First-principles data

PET-MAD-S 1.6+D3(BJ) (machine-learned potential) gives Ca<sub>3</sub>PCl<sub>3</sub> (Pm-3m, No. 221) ((001) in-plane biaxial strain of +1.5%) a volume of 26.5 Å3/atom. Experimentally, unstrained Ca3PCl3 (Pm-3m) has a volume of 26.22 Å³/atom (diffraction). DFT (PBE) gives CoPt2Be (P4/mmm) a volume of 12.6 Å3/atom. r2SCAN+rVV10 predicts that Na<sub>3</sub>BiTe<sub>4</sub> (I-43m, No. 217) has a volume of 31.8 Å3/atom. PET-OMat-S (machine-learned potential) gives AgCu<sub>2</sub>In (P-6m2, No. 187) a volume of 18.4 Å3/atom. r2SCAN meta-GGA gives Zr<sub>2</sub>Os (I4/mcm, No. 140) a volume of 20.5 Å3/atom. r2SCAN+rVV10 gives Rb<sub>3</sub>Mo<sub>2</sub>I<sub>9</sub> (R3m, No. 160) a volume of 39.3 Å3/atom. r2SCAN+rVV10 predicts that CsK<sub>2</sub>OI (Cmcm, No. 63) has a volume of 33.9 Å3/atom. DFT (PBE) gives KLi<sub>2</sub>As (Pmmn, No. 59) a volume of 23.8 Å3/atom. r2SCAN meta-GGA predicts that Y5Sn3 (P63/mcm) has a volume of 28.6 Å3/atom. Experiment gives it a volume of 28.03 Å³/atom (diffraction). r2SCAN+rVV10 gives CdTl3Bi (I4mm) a volume of 28.6 Å3/atom. DFT (PBE) gives YB2 (I4/mmm) a volume of 15.6 Å3/atom. Experimentally, YB2 (P6/mmm) has a volume of 11.98 Å³/atom (diffraction). PW91 predicts that InAlO<sub>3</sub> (R3m, No. 160) has a volume of 11.4 Å3/atom. DFT (PBEsol) gives ordered W<sub>0.5</sub>Mo<sub>0.5</sub>O<sub>3</sub> (Cmm2, No. 35) a volume of 14.0 Å3/atom. r2SCAN meta-GGA gives cubic ReO<sub>3</sub> a volume of 13.1 Å3/atom. Experimentally, ReO3 (Pm-3m) has a volume of 13.02 Å³/atom (diffraction). r2SCAN+rVV10 gives Zr2P3S (P4/nmm) a volume of 16.8 Å3/atom. PET-OMat-S+D3(BJ) (machine-learned potential) gives CaMg<sub>2</sub>As<sub>2</sub> (P-3m1, No. 164) a volume of 22.6 Å3/atom. Experiment gives it a volume of 23.26 Å³/atom (diffraction). DFT-LDA predicts that β-cristobalite SiO2 (I-42d) has a volume of 14.7 Å3/atom. When SiO2 (P3121) is measured, the volume is 12.56 Å³/atom (diffraction). r2SCAN meta-GGA gives (NH<sub>4</sub>)<sub>2</sub>CsCr(O<sub>2</sub>)<sub>4</sub> (I-42m, No. 121) a volume of 10.2 Å3/atom. Experiment gives it a volume of 10.12 Å³/atom (173 K, diffraction). r2SCAN meta-GGA predicts that Zr<sub>6</sub>Al<sub>7</sub>B<sub>16</sub> (P-3m1, No. 164) has a volume of 11.2 Å3/atom. SevenNet-0 (machine-learned potential) predicts that Ir5Ni3Ge4 (Pmm2) (at 6 GPa) (remark: doubtful: it relaxed to a cell whose proportions differ from the given one's by over 8%) has a volume of 13.5 Å3/atom. r2SCAN+U predicts that Li<sub>2</sub>VIO<sub>7</sub> (P-1, No. 2) has a volume of 11.9 Å3/atom. r2SCAN meta-GGA gives Ti<sub>8</sub>FeRh<sub>3</sub> (P4/mmm, No. 123) a volume of 15.0 Å3/atom. PBE+D3(BJ) gives rutile GeO<sub>2</sub> (P4<sub>2</sub>/mnm, No. 136) ((001) in-plane biaxial strain of -1.2%) a volume of 9.4 Å3/atom. As measured, unstrained GeO2 (P42/mnm) has a volume of 9.20 Å³/atom (diffraction). r2SCAN+rVV10 predicts that Zn<sub>2</sub>AlAsSe<sub>2</sub> (Imm2, No. 44) has a volume of 22.5 Å3/atom. r2SCAN meta-GGA predicts that Ti<sub>3</sub>Mo (Immm, No. 71) has a volume of 16.6 Å3/atom. PET-OMAD-S+D3(BJ) (machine-learned potential) gives fluorite-type BaF<sub>2</sub> (pressure: 4 GPa) a volume of 18.0 Å3/atom. Experimentally, BaF2 (Fm-3m) at ambient pressure has a volume of 19.86 Å³/atom (diffraction). AM05 predicts that hexagonal GaN ((0001) in-plane biaxial strain of +1%) has a volume of 11.7 Å3/atom. Experiment gives unstrained GaN (P63mc) a volume of 11.52 Å³/atom (diffraction). r2SCAN+rVV10 gives LiAlF<sub>4</sub> (I-4, No. 82) a volume of 21.1 Å3/atom. r2SCAN+rVV10 gives Ca<sub>3</sub>Cu<sub>2</sub>Pb<sub>2</sub>As<sub>4</sub> (P-3m1, No. 164) a volume of 23.8 Å3/atom. r2SCAN meta-GGA predicts that hcp Sr has a volume of 57.1 Å3/atom. In the lab, Sr (Fm-3m) shows a volume of 56.32 Å³/atom (diffraction). DFT-LDA predicts that LiIrGa<sub>2</sub> (Fm-3m, No. 225) (pressure: 6 GPa) has a volume of 12.7 Å3/atom. When LiIrGa2 (Fm-3m) at ambient pressure is measured, the volume is 13.53 Å³/atom (diffraction). r2SCAN+U gives La2Ti2O7 (I4/mmm) a volume of 13.8 Å3/atom. Experimentally, La2Ti2O7 (P21) has a volume of 12.65 Å³/atom (diffraction).